Calculated properties

Compound; Space group; Theory; Ce(III) luminescence Stokes shift (est.) [eV]; Predicted full width at half maximum of each of the two Ce³⁺ emission sub-bands at 300 K [meV]
SrLu2O4; Pnma; an estimate of Ce³⁺'s light (r2SCAN+U ΔSCF and a learned potential's force constants); 0.30; 233
CaLaAlGeN4; I-4, tetragonal; an estimate of Ce³⁺'s light (PBEsol ΔSCF and a learned potential's force constants); 0.18; 170